Calculated properties

In experiments on RbNH2SO3 (Pbca), the volume is 13.11 Å³/atom (298 K, diffraction). With r2SCAN meta-GGA, we obtain for RbNH2SO3 (Pbca) a cell volume per atom of 13.1 Å³ per atom.
Calculations on V3(PO4)4 (C2/c) with r²SCAN+U+rVV10 yield a cell volume per atom of 13.7 Å³ per atom.
With r2SCAN meta-GGA, we obtain for CsLiCdP2O7 (Pmc21) a cell volume per atom of 15.0 Å³ per atom.
With WC, we obtain for Sn3SeTe2 (I4/mmm) a cell volume per atom of 30.1 Å³ per atom.
Calculations on Tb2Fe17C3 (R-3m) with r2SCAN meta-GGA yield a cell volume per atom of 12.5 Å³ per atom.
Calculations on CoTe5 (P2/m) (at 3 GPa) with HISS yield a cell volume per atom of 26.4 Å³ per atom.
With r2SCAN meta-GGA, we obtain for La3GdO4Br4 (P4mm) a cell volume per atom of 22.0 Å³ per atom.
Calculations on Sc2HfN3 (P-3m1) with r2SCAN meta-GGA yield a cell volume per atom of 11.4 Å³ per atom.
Calculations on SrMnN2 (P2_1/c) with r2SCAN meta-GGA yield a cell volume per atom of 14.4 Å³ per atom.
Calculations on Nb3WS6 (R3) with r2SCAN meta-GGA yield a cell volume per atom of 17.8 Å³ per atom.
Calculations on K4CuPu3O12 (I4/mmm) with r²SCAN+U yield a cell volume per atom of 14.6 Å³ per atom.
Calculations on C12H11ClN4O2Pd (C2/m) with r²SCAN+rVV10 yield a cell volume per atom of 10.0 Å³ per atom.
Experiment gives C6H16ClIN2Zn (C2/c) at ambient pressure a volume of 10.90 Å³/atom (100 K, diffraction). With r²SCAN+D3(BJ), we obtain for C6H16ClIN2Zn (C2/c) (at 3 GPa) a cell volume per atom of 9.0 Å³ per atom.
With r²SCAN+U, we obtain for NiCoCm2O6 (R-3) a cell volume per atom of 11.1 Å³ per atom.
With MACE-MPA-0 (machine-learned potential), we obtain for AuAlO2 (I-42d) a cell volume per atom of 13.3 Å³ per atom.
In experiments on C3H11NO7P2Zn (P-1), the volume is 9.20 Å³/atom (110 K, diffraction). Calculations on C3H11NO7P2Zn (P-1) with r²SCAN+rVV10 yield a cell volume per atom of 8.9 Å³ per atom.